Crystal & Symmetry & measured & Method & Bulk elastic modulus [GPa] \\
\hline
terbium cobalt carbide Tb$_{4}$Co$_{2}$C$_{3}$ & #10 & - & r²SCAN & 96 \\
zinc antimonide ZnSb & #14 & ZnSb (Pbca): bulk modulus 54.75 GPa (single crystal, 300 K, Hill average of ultrasonic elastic constants) & r²SCAN+rVV10 & 51 \\
lanthanum manganese cobalt germanide La$_{2}$Mn$_{3}$CoGe$_{4}$ & #21 & - & PET-OMat-S (machine-learned potential) & 85 \\
Li$_{3}$I$_{2}$Br & #36 & - & r²SCAN+rVV10 & 19 \\